Simulation summary

Task: estimate the DFT-r2SCAN result for Ra2B2O5 in P-1, No. 2.
Answer: electron mass (at 4° from b) 0.40 m_e and electron mass (across that direction) 0.46 m_e

Task: estimate the GFN1-xTB (tight binding) result for SnSi3 in Pmmn (-2.25% biaxial strain in the (010) plane).
Answer: lowest optical phonon at the zone centre (negative if imaginary) 54.39 cm⁻¹

When WCoB (Pnma) is measured, the volume is 10.20 Å³/atom (diffraction).
Q: What does DFT-r2SCAN give for WCoB in Pnma, No. 62?
A: The volume is 10 Å³/atom.

Q: What does DFT-r2SCAN give for Zr4Ir in I4/m, No. 87?
A: The field gradient Vzz (Zr) is 4.67 ×10²¹ V/m², the field gradient's asymmetry (Zr) is 0.03, the quadrupole coupling size (Zr) is 19.9 MHz and the highest NQR line (Zr) is 5.96 MHz.

Q: What does r²SCAN+rVV10 give for ordered In0.5Al0.5Se in I4/mcm, No. 140 (T/K = 300)?
A: The lattice thermal conductivity (a) is 0.98 W/(m K), the lattice thermal conductivity (b) is 0.98 W/(m K) and the lattice thermal conductivity (c) is 6.6 W/(m K).

Q: What does DFT-PBEsol give for TiAgCo2 in P4/mmm?
A: The elastic constant C12 is 119.5 GPa, the elastic constant C13 is 163.0 GPa, the elastic constant C33 is 264.5 GPa, the elastic constant C44 is 142.7 GPa, the largest spin moment on one atom is 0.594 μB and the Poisson's ratio (Hill average) is 0.281.

Q: What does DFT-r2SCAN give for Sr2CaWO6 in I4/m?
A: The formation energy is -3.0 eV/atom.

Task: estimate the DFT-r2SCAN result for V5Fe4P4 in I4/m, No. 87.
Answer: elastic constant (C11) 311 GPa, elastic constant (C12) 102 GPa, elastic constant (C13) 154 GPa, elastic constant (C33) 302 GPa, elastic constant (C44) 134 GPa and elastic constant (C66) 90.1 GPa

Q: What does r²SCAN+rVV10 give for amorphous Zr66Sr18Al16 oxide (remark: a learned potential made the glass; this method failed its lab check; its conductivities tend to be low)?
A: The Allen-Feldman thermal conductivity (100 K) is 0.441 W/(m K), the Allen-Feldman thermal conductivity (150 K) is 0.620 W/(m K), the Allen-Feldman thermal conductivity (200 K) is 0.748 W/(m K), the Allen-Feldman thermal conductivity (250 K) is 0.838 W/(m K), the Allen-Feldman thermal conductivity (400 K) is 0.981 W/(m K) and the Allen-Feldman thermal conductivity (500 K) is 1.02 W/(m K).

Q: What does DFT-r2SCAN give for Heusler Zr2TiAl?
A: The shear modulus is 41 GPa and the Young's modulus is 109 GPa.

Q: What does DFT-r2SCAN give for CePtZn in Pnma, No. 62?
A: The states at the Fermi level is 1.42 per eV per atom.

Task: estimate the r²SCAN+U result for AgMnInCl6 in P4_2nm, No. 102.
Answer: mean Bader charge (Ag) 0.65 e, mean Bader charge (Mn) 1.48 e, mean Bader charge (In) 1.76 e and mean Bader charge (Cl) -0.65 e

Q: What does r²SCAN+rVV10 give for Rb6HCl5 in C2/m, No. 12?
A: The distance to the next valence band is 1.90 eV.

Task: estimate the DFT-r2SCAN result for Y2Ni3Ga6 in P-62m, No. 189.
Answer: wavelength (dip in reflectance) 510 nm and reflectance (dip in reflectance) 39 %

Task: estimate the DFT-r2SCAN result for Ti4C2SbP in P-6m2, No. 187.
Answer: resistivity from phonons at 300 K (in the basal plane) 43.20 μΩ cm, resistivity from phonons at 300 K (along c) 145.8 μΩ cm, electron-phonon coupling constant λ 0.794 and electrons' mean free path at 300 K 3.251 nm

Q: What does DFT-r2SCAN give for the (1 0 0) surface plane of rock-salt tantalum carbide in Fm-3m, No. 225?
A: The adsorption energy of CO by r2SCAN is -0.86 eV.

Task: estimate the r²SCAN+U result for TlMn2O4 in C2/c, No. 15.
Answer: resistivity times mean free path along worst axis 185 ×10⁻¹⁶ Ω m²

Q: What does r²SCAN+rVV10 give for HfPtS4 in P-3m1, No. 164?
A: The calculated smallest direct gap is 1.591 eV.

Q: What does BLYP give for LiYbW2O8 in P2/c, No. 13?
A: The lattice constant a is 5.030 Å, the lattice constant b is 6.155 Å, the lattice constant c is 11.105 Å and the cell angle β is 115.56 degrees.

Q: What does DFT-r2SCAN give for MnNi3Cu4 in C2/m, No. 12?
A: The field gradient Vzz (Mn) is -1.55 ×10²¹ V/m², the field gradient's asymmetry (Mn) is 0.82, the quadrupole coupling size (Mn) is 12.4 MHz and the highest NQR line (Mn) is 3.37 MHz.

Task: estimate the DFT-HSE06 result for potassium tetrachlorozincate (K2ZnCl4) in Pnma, No. 62.
Answer: electronic permittivity 2.48, refractive index 1.58, birefringence 0.026, reflectance below the gap 0.050 and electronic polarisability 15.2 Å³ per formula unit

Task: estimate the r²SCAN+rVV10 result for ZrTeSe in C2/m, No. 12.
Answer: states at the Fermi level per eV per atom of its element (Zr 4d) 0.085, states at the Fermi level per eV per atom of its element (Te 5s) 0.001, states at the Fermi level per eV per atom of its element (Te 5p) 0.016 and states at the Fermi level per eV per atom of its element (Se 4p) 0.013

Task: estimate the DFT-r2SCAN result for CaCrTeO6 in P-31c, No. 163.
Answer: formation energy -2.0 eV/atom

Task: estimate the DFT-r2SCAN result for Sc4NiRu2Zn in R-3m, No. 166.
Answer: reflectance (450 nm) 42 %, reflectance (550 nm) 43 %, reflectance (633 nm) 46 % and reflectance (650 nm) 48 %

Task: estimate the optB86b-vdW result for CuAsTe3 in Cmc2_1, No. 36 (remark: doubtful: it includes the strain energy of another functional's geometry).
Answer: formation energy 0.0 eV/atom

Task: estimate the DFT-r2SCAN result for LiAu3 in Pm-3m.
Answer: interband ε2 (0.5 eV) 137, interband ε2 (0.75 eV) 80, interband ε2 (1 eV) 45, interband ε2 (1.25 eV) 20, interband ε2 (1.5 eV) 9.4 and interband ε2 (2 eV) 3.5

Task: estimate the DFT-r2SCAN result for La2RhCuAs2O2 in P-4m2, No. 115.
Answer: field gradient Vzz (Cu) 1.95 ×10²¹ V/m², field gradient's asymmetry (Cu) 0.00, quadrupole coupling size (Cu) 10.4 MHz, highest NQR line (Cu) 5.18 MHz, field gradient Vzz (As) -1.92 ×10²¹ V/m² and field gradient's asymmetry (As) 0.07

Q: What does r²SCAN+rVV10 with HSE06 band edges give for AgGaS2(110) [I-42d]/MgSiAs2(110) [I-42d] (remark: not checked against measurements)?
A: The valence offset (film less substrate) is -0.73 eV and the conduction offset (film less substrate) is -0.21 eV.

Q: What does DFT-PBEsol give for KBaSrO6At in F-43m?
A: The formation energy is -1.7 eV/atom.

Task: estimate the DFT-r2SCAN result for BaPt2In2 in P4/nmm, No. 129.
Answer: reflectance (450 nm) 44 %, reflectance (550 nm) 59 %, reflectance (633 nm) 65 % and reflectance (650 nm) 65 %

Q: What does DFT-HSE06 give for Cs7Fe4S8 in Cc?
A: The calculated band gap is 1.9 eV.

Task: estimate the DFT-PBEsol result for LaNb3Te3O18 in P-3m1.
Answer: calculated least direct gap 1.36 eV